Experimental results

formula & method & unit cell volume [Å³] \\
\hline
ZnH8S2N2O8 (P212121, Z = 4, 293 K, diffraction) & experiment & 845 \\